zinc-blende BePo (F-43m): calculated and measured properties

Density: measured: 7.3 g/cm³ (sphalerite) | calculated: HSE06 7.25 g/cm³; r²SCAN 7.16 g/cm³; r2SCAN+rVV10 7.24 g/cm³
Lattice constant a: measured: 5.838 Å (zincblende, 298 K); 5.827 Å | calculated: r²SCAN 5.87 Å; HSE06 5.838 Å